{"compound": "WO3", "space_group": "P4/nmm", "system": "negative charge carriers (e⁻)", "method": "HSE06+SOC", "thermopower S with 1e+18 carriers/cm³ at 600 K [μV K⁻¹]": -568, "thermopower S with 1e+19 carriers/cm³ at 600 K [μV K⁻¹]": -370, "thermopower S with 1e+20 carriers/cm³ at 600 K [μV K⁻¹]": -175, "thermopower S with 1e+21 carriers/cm³ at 600 K [μV K⁻¹]": -30}
{"compound": "RuCoAl", "space_group": "Cmcm", "method": "r²SCAN", "softest optical mode frequency at q = 0 (negative if unstable) [cm^-1]": 43.44}
{"compound": "Mg4Au3As", "space_group": "R-3m", "method": "r²SCAN", "optical absorption per unit volume of a small spherical particle in water between 400 and 700 nm [μm²/μm³]": 17, "optical absorption per unit volume of a small spherical particle in water between 700 and 1350 nm [μm²/μm³]": 2.4}
{"compound": "CdGeBi2", "space_group": "I-42d", "method": "PBEsol+D3(BJ)", "theoretical band gap Eg [eV]": 0.0}
{"compound": "RbKLiSb", "space_group": "P-6m2", "method": "HSE06", "theoretical minimum direct band gap [eV]": 1.040}
{"compound": "SrNiPb2", "space_group": "Cmcm", "system": "at 4.5 GPa", "method": "vdW-DF-cx", "mean atomic volume [Å³ per atom]": 24}
{"compound": "TaCl4", "space_group": "C2/m", "system": "valence-band holes", "method": "HSE06+SOC", "remark": "The holes are so heavy that they may hop rather than move in bands, which the calculation assumes", "thermopower S with 1e+18 carriers/cm³ at 300 K [μV K⁻¹]": 772, "thermopower S with 1e+19 carriers/cm³ at 300 K [μV K⁻¹]": 574, "thermopower S with 1e+20 carriers/cm³ at 300 K [μV K⁻¹]": 375, "thermopower S with 1e+21 carriers/cm³ at 300 K [μV K⁻¹]": 167}
{"compound": "Mg3Ga2S6", "space_group": "R3", "method": "r²SCAN", "powder SHG coefficient [pm/V]": 6.57, "max. d_SHG (all polarizations parallel) [pm/V]": 9.77, "Miller δ [pm/V]": 0.171}
{"compound": "Ta3W2B12", "space_group": "R-3m", "method": "r²SCAN", "mean atomic volume [Å³ per atom]": 9}
{"compound": "Na32Mn7HfO32", "space_group": "P1", "method": "r2SCANh", "crystallographic density Dx [g/cc]": 3.12, "energy relative to competing phases [meV atom⁻¹]": 25}
{"compound": "Ca2FeAl2Si3O13", "space_group": "P21/m", "method": "r2SCAN+U", "n-type DOS effective mass [m_e]": 12, "Nc at 300 K [cm⁻³]": 1e+21, "spacing of the two lowest conduction bands in the spin channel of the CBM [eV]": 0.10, "valence-band hole effective mass [m_e]": 41, "hole DOS effective mass [m_e]": 9.6, "effective density of states in the valence band at 300 K [cm⁻³]": 7.5e+20}
{"compound": "Hf5InPt4", "space_group": "C2/m", "method": "r²SCAN", "near-Fermi-level density of states (DOS, window half-width ≈ 0.4 eV) [states/eV per atom]": 0.660, "polycrystalline shear modulus in the Voigt-Reuss-Hill approximation [GPa]": 38.60, "VRH Young's modulus [GPa]": 106.0, "frequency of the highest optical mode at Γ in the computed cell [cm^-1]": 170.6, "energy of mixing ΔE_mix (reference states: Hf3Pt2 and In3Pt2, both in space group P-3m1) [meV atom⁻¹]": -87.11, "ν_VRH": 0.373}
{"compound": "SrCu2InS4", "space_group": "I-42m", "method": "r²SCAN", "imaginary part of the interband dielectric function at 3 eV": 4.1, "imaginary part of the interband dielectric function at 5 eV": 5.2}
{"compound": "Cs2AgBr", "space_group": "R3m", "method": "B3PW91", "theoretical band gap Eg [eV]": 2.4}
{"compound": "CuPt-ordered Ga0.5Al0.5As", "space_group": "R3m", "system": "V_As, on the 3a site, fractional coordinates 0, 0, 0.62", "method": "r2SCAN with HSE06 band edges", "remark": "further charges may be stable", "charge-state transition level (2−/3−) referenced to the VBM [eV]": 1.56, "charge-state transition level (2−/3−) under the CBM [eV]": 0.15}
{"compound": "Sc3Ni4Ge4", "space_group": "Immm", "system": "(121) surface, ending in Ni over Ge", "method": "r²SCAN", "average surface stress (fxx + fyy)/2 (positive in tension) [N/m]": 0.5}
{"compound": "CaHf(BO3)2", "space_group": "R-3", "system": "T = 600 K", "method": "r²SCAN", "ω at 50% κph accumulation (100 nm grains) [cm^-1]": 78, "ω at 90% κph accumulation (100 nm grains) [cm^-1]": 252}
{"compound": "Zn2Ta2VO8", "space_group": "C2/c", "method": "r2SCAN+U", "conduction-band effective mass [m_e]": 3.30}
{"compound": "ordered Hg0.75Cd0.25S", "space_group": "Pmn21", "system": "V_Hg, Wyckoff position 2a at (0, 0.17, 0), chemical potentials most favourable to the defect", "method": "r2SCAN+rVV10 with HSE06 band edges", "remark": "further charges may be stable", "formation energy at the VBM for charge state +4 [eV]": 0.50, "formation energy at the VBM for charge state +3 [eV]": 0.70, "formation energy at the VBM for charge state +2 [eV]": 0.62, "formation energy at the VBM for charge state +1 [eV]": 1.32, "formation energy at the VBM for charge state 0 [eV]": 1.57, "formation energy at the VBM for charge state -2 [eV]": 2.79}
{"compound": "SrBi6O4(PO4)4", "space_group": "P-1", "method": "r²SCAN", "average on-site force constant of Sr [N/m]": 117, "average on-site force constant of Bi [N/m]": 188, "average on-site force constant of P [N/m]": 962, "average on-site force constant of O [N/m]": 277}
{"compound": "Li2MgSi", "space_group": "P-43m", "method": "r²SCAN", "one-dimensional rms displacement of Li atoms at 0 K [Å]": 0.099, "one-dimensional rms displacement of Mg atoms at 0 K [Å]": 0.060, "one-dimensional rms displacement of Si atoms at 0 K [Å]": 0.056}
{"compound": "Mn2Ir5SiB2", "space_group": "P4/mbm", "method": "r²SCAN", "boron 2p occupation number per atom": 2.6, "centroid of the occupied B 2p PDOS (EF = 0) [eV]": -5.95}
{"compound": "Hf2Ga3", "space_group": "P-1", "method": "r2SCAN-L", "mean atomic volume [Å³ per atom]": 18, "lab value": "Hf2Ga3 (Fdd2): volume = 17.53 Å³/atom (diffraction)"}
{"compound": "InGaZnO4", "space_group": "P2/m", "system": "Si_Ga-V_In associate, ordered alloy phase", "method": "HSE06", "remark": "Si_Ga–v_In(+2) can rearrange into a lower defect; the host may rearrange around Si_Ga–v_In(+2); a lower state of Si_Ga–v_In(+2) may be missing; Si_Ga–v_In can rearrange into a lower defect; the host may rearrange around v_In(0)", "association energy for EF at the VBM (positive if bound) [eV]": 0.82}